formula  symmetry  system  functional  result  experimental value
rutile O2Sn  -  pressurized to 1.5 GPa  GLLB-SC  electron effective mass 0.25 m_e  O2Sn (P42/mnm) at ambient pressure: electron mass 0.3 m_e (density-of-states)
Ca2FeIO3  P4/nmm  -  r2SCAN+U+rVV10  exfoliation energy 16.6 meV/Å²; exfoliation energy without the dispersion term 3.1 meV/Å²  -
NaCaP (sodium calcium phosphide)  P4/nmm  -  DFT (PBEsol)  Fröhlich coupling α of the electrons 0.78; binding of the electrons' large polaron 27.3 meV; electronic permittivity behind the polarons 8.25; static permittivity behind the polarons 18.7; mean energy of the longitudinal polar phonons 34 meV  -
As2BGa  P-4m2  -  WC  calculated band gap 0.33 eV  -
FeO2  I-4  -  r2SCAN+U  density 2.85 g/cm³; energy above competing phases 482 meV/atom; states at Fermi level 0.41 per eV per atom  -
V3RhH (vanadium rhodium hydride)  Pm-3m  -  r2SCAN+rVV10  density 7.72 g/cm³; energy above competing phases 166 meV/atom; cohesive energy 4.76 eV/atom; states at Fermi level 1.09 per eV per atom  -
Bi2Ta3S6  P-62m  -  r2SCAN, from the Fermi surface  mean plasma frequency 2.56 eV  -
Ba2LaScO5 (barium lanthanum scandium oxide)  Ima2  -  r2SCAN meta-GGA  volume 17.4 Å³/atom  -
LaMo2Re2Si2 (lanthanum molybdenum rhenium silicide)  Cmmm  -  r2SCAN meta-GGA  volume 18.1 Å³/atom  -
FLuS  R-3m  -  HSE06 hybrid DFT  calculated least direct gap 4.50 eV; density 6.73 g/cm³  FLuS (hexagonal β, P63/mmc): density 6.73 g/cm³ (X-ray density)
TiMo intermetallic  Cmmm  -  r2SCAN meta-GGA  volume 15.9 Å³/atom  -
Al3GaP4 (aluminum gallium phosphide)  P-43m  -  GFN1-xTB (tight binding)  energy of mixing from AlP and GaP in the F-43m structure -35.37 meV/atom  -
Zn3WN4  Pmn21  -  DFT (PBE)  density 7.22 g/cm³; energy above competing phases -100 meV/atom; cohesive energy 4.35 eV/atom  -
Mg2Al2Se5 (magnesium aluminum selenide)  P-3m1  -  r2SCAN+rVV10  formation energy -1.21 eV/atom  -
CaCN2  C2/m  -  PET-OMAD-S (machine-learned potential)  volume 14.3 Å³/atom  CaCN2 (R-3m): volume 14.54 Å³/atom (diffraction)
SrAl2SnO6 (strontium aluminum tin oxide)  P4/mmm  -  DFT (PBE)  density of states within about 0.2 eV of the Fermi level 0.234 states/eV per atom  -
Rh2ZrAl  Fm-3m  -  r2SCAN meta-GGA  formation energy -1.02 eV/atom  -
CMoNTa  P-6m2  -  DFT (PBEsol)  density of states within about 0.4 eV of the Fermi level 0.421 states/eV per atom  -
BaCdO2 (barium cadmium oxide)  Pnma  -  r2SCAN+rVV10  density 7.02 g/cm³; cohesive energy 4.43 eV/atom  -
Sr2PtN2 (strontium platinum nitride)  I4/mmm  -  r2SCAN meta-GGA  density 6.94 g/cm³; energy above competing phases 5 meV/atom; cohesive energy 4.53 eV/atom  -
rocksalt CsF  Fm-3m  -  DFT (PBE)  volume 28.5 Å³/atom  volume 27.11 Å³/atom (diffraction)
KAcO2  P63/mmc  -  r2SCAN meta-GGA  energy above competing phases 14 meV/atom  -
Hg4SbF5  C2  -  r2SCAN+rVV10 with independent particles and HSE06's gap, at long wavelengths  long-wave birefringence by independent particles 1.520; long-wave refractive index by independent particles 2.81  -
Li5Sr4Ta7O24 (lithium strontium tantalum oxide)  R3  -  r2SCAN meta-GGA  volume 12.1 Å³/atom  -